DFT results

Q: What does r2SCAN give for Al3O3N (Pnma, No. 62)?
A: The hole mass (along b) is 0.75 m_e, the hole mass (along c) is 3.0 m_e and the hole mass (along a) is 10 m_e.

Task: estimate the HSE06 result for H in an interstitial position (H_{i}) in non-crystalline HfO2 (mean over sites, Fermi level at the valence band's top, against H2 molecules) (remark: this method failed its lab check; a learned potential made the glass; the carrier often lies away from the defect).
Answer: formation energy (charge 0) 1.68 eV

Q: What does r2SCAN give for Sr3Ni4As4 (Immm, No. 71)?
A: The shear modulus is 41.3 GPa, the Young's modulus is 106 GPa, the Poisson ratio is 0.28, the density is 6.21 g/cm³, the hydrostatic bulk modulus is 78.7 GPa and the universal anisotropy index is 0.29.

Task: estimate the r2SCAN shifted to the HSE06 gap result for SrIrF5 (C2/c, No. 15).
Answer: refractive index at long wavelengths 1.57, electronic permittivity 2.46, refractive index at 589 nm 1.60, birefringence at long wavelengths 0.098, birefringence at 589 nm 0.140 and Abbe number 25

Task: estimate the r2SCAN+rVV10 result for Pd5SnGe (P4/mmm, No. 123).
Answer: density of states within about 0.4 eV of the Fermi level 0.204 states/eV per atom

Q: What does r2SCAN give for YMo2Si2C (P4/mmm, No. 123)?
A: The electrons per atom (filled shells, C 2p) is 3.1 and the band centre from the Fermi level (filled shells, C 2p) is -4.45 eV.

Q: What does r2SCAN give for KPbPO4 (Pnma, No. 62)?
A: The energy above hull is 0.0 meV/atom, the cohesive energy is 4.85 eV/atom, the density is 5.37 g/cm³ and the formation energy with spin-orbit coupling is -2.174 eV/atom.

Q: What does r2SCAN+rVV10 shifted to the HSE06 gap give for RbFeSeS (C2/m, No. 12)?
A: The refractive index at long wavelengths is 2.38, the electronic permittivity is 5.65, the refractive index at 589 nm is 2.81, the birefringence at long wavelengths is 0.354, the birefringence at 589 nm is 0.618 and the onset of direct absorption at 1 per μm is 2.28 eV.

Task: estimate the r2SCAN+rVV10 result for vanadium pentoxide (Pnma, No. 62).
Answer: mean phonon frequency (V) 367 cm-1 and mean phonon frequency (O) 451 cm-1

Q: What does r2SCAN+U give for Ni2InSbO6 (R3, No. 146)?
A: The rms displacement along one axis at 0 K (Ni) is 0.038 Å, the rms displacement along one axis at 0 K (In) is 0.032 Å, the rms displacement along one axis at 0 K (Sb) is 0.028 Å and the rms displacement along one axis at 0 K (O) is 0.052 Å.

Q: What does r2SCAN give for LaPaB4C2 (R-3m, No. 166)?
A: The volume is 12.1 Å³/atom.

Q: What does r2SCAN give for K3Np(PO4)2 (P2_1/m, No. 11)?
A: The magnetisation is 0.23 T.

Q: What does r2SCAN give for Si (110) covered by Ti2Pd?
A: The interface energy is 0.10 J/m².

Task: estimate the r2SCAN result for DyMn12 (I-4m2, No. 119).
Answer: mean interband ε2 from 800 to 2500 nm 34

Task: estimate the GW (G0W0 from HSE06) result for Al2SnSe (I-42d, No. 122).
Answer: calculated band gap 1.82 eV

Q: What does r2SCAN+rVV10 give for (H3O)SbF6 (I2_13, No. 199)?
A: The volume is 11.2 Å³/atom.
In the lab, (H3O)SbF6 (I213) shows a volume of 11.78 Å³/atom (diffraction).

Task: estimate the r2SCAN with HSE06 band edges result for a vacant Pd site (Vac_{Pd}) in BaPd2S4 (P2_1/m, No. 11) (site 2e at 0.52 0.25 0.01, in the growth that favours it most) (remark: further charges may be stable).
Answer: formation energy with Fermi level at valence band top (charge +2) 0.85 eV, formation energy with Fermi level at valence band top (charge -1) 2.50 eV and formation energy with Fermi level at valence band top (charge -2) 3.94 eV

Q: What does MACE-MPA-0 (machine-learned potential) give for B19 MoIr (Pmma, No. 51) (+2% biaxial strain in the (001) plane)?
A: The lowest optical phonon at the zone centre (negative if imaginary) is 97.40 cm⁻¹.

Q: What does r2SCAN give for Li4BaAg2 (P42/mnm)?
A: The colour CIELAB (L*) is 89, the colour CIELAB (a*) is -2, the colour CIELAB (b*) is 16 and the colour CIELAB (C*) is 16.

Task: estimate the PET-MAD-S 1.6 (machine-learned potential) result for ZrTiCo2Cu2In2 (P-4m2, No. 115) (+1.6% biaxial strain in the (110) plane, other dimensions held).
Answer: lowest optical phonon at the zone centre (negative if imaginary) 48.22 cm⁻¹

Task: estimate the r2SCAN+rVV10 result for a Ti (10-11) contact to monolayer HfS2 (remark: the sheet didn't stay whole).
Answer: unrelaxed work of separation 3.489 J/m², spacing 1.538 Å, work function of the contact 4.136 eV and change of vacuum level on adding the sheet 0.917 eV

Q: What does r2SCAN give for Pb2Ti4O9F2 (C2/m, No. 12)?
A: The electronic permittivity is 5.43, the ionic permittivity is 58.4, the refractive index is 2.33, the birefringence is 0.078, the reflectance below the gap is 0.160 and the electronic polarisability is 30.1 Å³ per formula unit.

Q: What does r2SCAN+rVV10 give for GeSiS (P222_1, No. 17)?
A: The density is 3.31 g/cm³, the energy above competing phases is 32 meV/atom and the cohesive energy is 4.33 eV/atom.

Task: estimate the r2SCAN result for YNiPt (P-62m, No. 189).
Answer: electrons per atom (filled shells, Y 4d) 2.1, band centre from the Fermi level (filled shells, Y 4d) -2.77 eV, electrons per atom (filled shells, Ni 3d) 8.9, band centre from the Fermi level (filled shells, Ni 3d) -1.64 eV, electrons per atom (filled shells, Pt 5d) 9.0 and band centre from the Fermi level (filled shells, Pt 5d) -3.51 eV

Q: What does r2SCAN+DMFT at 600 K with U = 7.6 eV and a fixed double counting give for CaLa2Fe3Ru3Si6 (I-4m2) (u: 7.6, double counting: fixed, bands: r2scan, kelvin: 600)?
A: The magnetic ions' share of the states at the poorer edge of the gap by DMFT, taken as 0 if there is no gap or a wide band sets it is 0.00 %.

Task: estimate the r2SCAN+U result for MgCo2V2O8 (C2/m, No. 12) (at 300 K).
Answer: lattice thermal conductivity (a) 7.4 W/(m K), lattice thermal conductivity (b) 6.6 W/(m K) and lattice thermal conductivity (c) 7.9 W/(m K)

Task: estimate the r2SCAN+U result for K3WCl2F6 (P-3m1, No. 164).
Answer: electron density of states mass 39 m_e, effective density of conduction states at 300 K 6.2e+21 per cm³, distance to the next conduction band of its spin 0.00 eV, hole density of states mass 22 m_e, effective density of valence states at 300 K 2.5e+21 per cm³ and distance to the next valence band of its spin 1.05 eV

Task: estimate the optB88-vdW result for a Li atom occupying a Zn lattice site (Li_{Zn}) in MgTiZn2 (P4/mmm, No. 123) (1 in 16).
Answer: density of states within about 0.4 eV of the Fermi level 0.604 states/eV per atom

Task: estimate the r2SCAN result for VCrRuSi (F-43m, No. 216).
Answer: interband ε2 (0.5 eV) 17, interband ε2 (0.75 eV) 20, interband ε2 (1 eV) 22, interband ε2 (1.25 eV) 17, interband ε2 (1.5 eV) 18 and interband ε2 (2 eV) 20

Task: estimate the r2SCAN+rVV10 result for a random solid solution of HgxRu1−xS (x = 0.867) (F-43m, No. 216).
Answer: mixing energy 70.6 meV/atom, interaction parameter 1.222 eV per shared site, density 7.46 g/cm³ and volume above Vegard's law 0.3 %

Task: estimate the r2SCAN result for La2FeSi2 (C2/m, No. 12).
Answer: bulk modulus 63 GPa

Task: estimate the r2SCAN+U result for CuZn11Mo12O48 (P1).
Answer: magnetisation 0.011 T